Q: What does r²SCAN+rVV10 give for CrO$_{3}$ (space group P4/nmm)?
A: The volume is 13.0 Å³/atom.
As measured, CrO3 (Ama2) has a volume of 14.71 Å³/atom (diffraction).

Q: What does GGA-PBEsol give for CdZn2S3 (space group P3m1)?
A: The bulk modulus is 71 GPa.

Task: estimate the Tersoff (force field) result for high quartz (SiO$_{2}$) (+2.4% equibiaxial strain in (10$\bar{1}$0), other strain components zero).
Answer: energy relative to the unstrained cell 12.94 meV/atom and mean in-plane stress, positive in tension 5.821 GPa

Task: estimate the optB88-vdW result for Ti$_{2}$HfN$_{3}$ (space group I4/mmm).
Answer: volume 10.4 Å³/atom

Task: estimate the r²SCAN result for GaRh$_{4}$Mn$_{2}$Sb (space group P4/mmm).
Answer: magnetic moment 1.26 μB/atom

Task: estimate the r²SCAN result for LiAg2MnO3 (space group P42/mnm).
Answer: largest spin moment on one atom 3.640 μB

Task: estimate the HSE result for a chlorine dopant on a selenium site (ClSe) (site 4 of 5) in Mo$_{4}$S$_{2}$Se$_{5}$Te (space group P3m1) (doped with 20% chlorine) (remark: doubtful: the moment doesn't fit the electron count, so bands are partly filled on this k-mesh).
Answer: theoretical gap between filled and empty levels 0.000 eV, net spin moment of the cell 0.605 μB and largest spin moment on one atom 0.533 μB

Task: estimate the r²SCAN result for zinc-blende AlP (space group F$\bar{4}$3m) ([110], [001] shear strain component = +1.12%).
Answer: energy relative to the unstrained cell 0.537 meV/atom and shear stress 0.748 GPa

Task: estimate the r²SCAN+rVV10, from the optical spectrum result for I (space group Cmcm).
Answer: plasma energy of the free electrons 5.94 eV

Task: estimate the GGA-PBE result for NiPt$_{2}$Ge (space group I4/mcm).
Answer: volume 14.3 Å³/atom

Q: What does HSE06+D3 give for SeS$_{2}$ (space group C2)?
A: The formation energy is 0.05 eV/atom.

Q: What does GGA-PBE give for Heusler InPd$_{2}$Er?
A: The volume is 19.3 Å³/atom.
Measurements on it find a volume of 18.63 Å³/atom (diffraction).

Q: What does r²SCAN+rVV10 give for Rb2CuVCl6 (space group C2/m)?
A: The magnetic moment is 0.00 μB/atom.

Task: estimate the GGA-PBEsol result for Zn$_{2}$SeTe (space group P$\bar{4}$m2).
Answer: volume 25.1 Å³/atom

Q: What does GGA-PBE give for Lu$_{2}$LaO$_{4}$Cl (space group Cmcm)?
A: The density is 7.52 g/cm³ and the cohesive energy is 6.66 eV/atom.

Task: estimate the r²SCAN result for TiMgNaKO$_{4}$ (space group I$\bar{4}$).
Answer: magnetic moment 0.00 μB/atom